Laboratory data

composition	unit cell volume (experimental)
CeIn7Pt2 (I4/mmm, Z = 2, polycrystal, powder X-ray diffraction)	457.5 Å³, or 22.87 Å³ per atom
ZnSe (wurtzite, P63mc, Z = 2)	90.58 Å³, or 22.64 Å³ per atom
BaSbF5 (Pbcm, 28 atoms per cell, diffraction)	488.3 Å³, or 17.44 Å³ per atom
KAl3H6S2O14 (R-3m, hexagonal axes, 78 atoms per cell, diffraction)	735 Å³, or 9.42 Å³ per atom
GdB2Rh3 (P6/mmm, Z = 1, diffraction)	78.68 Å³, or 13.11 Å³ per atom
LaGa6Pd (P4/mmm, Z = 1, single crystal, single-crystal X-ray diffraction)	151.7 Å³, or 18.97 Å³ per atom
C4H2Br3 (P21/c, Z = 4, 100 K, diffraction)	608.2 Å³, or 16.89 Å³ per atom
La3Ir3O11 (Pn-3, Z = 4, diffraction)	857.1 Å³, or 12.60 Å³ per atom
Na2B(OH)4Cl (teepleite, P4/nmm, Z = 2)	255.6 Å³, or 10.65 Å³ per atom
Na2Al2Si3O10 (C2, 68 atoms per cell, diffraction)	881.5 Å³, or 12.96 Å³ per atom
Lu2V2O7 (Fd-3m, Z = 8, powder XRD)	981.2 Å³, or 11.15 Å³ per atom
Se (rhombohedral Se6 (cyclohexaselenium), R-3, hexagonal axes, 18 atoms per cell, 293 K, X-ray diffraction)	495.2 Å³, or 27.51 Å³ per atom